[PET-OMat-S (machine-learned potential)] zinc-blende ZnSe [F-43m], -2.4% uniaxial strain along [001]: strain energy = 1.935 meV atom⁻¹, uniaxial stress (+ tensile, − compressive) = -1.065 GPa
[DFT (PBE)] B1 SrO: volume per atom = 17.5 A^3/atom [lab value: volume 17.19 Å³/atom (298 K, diffraction)]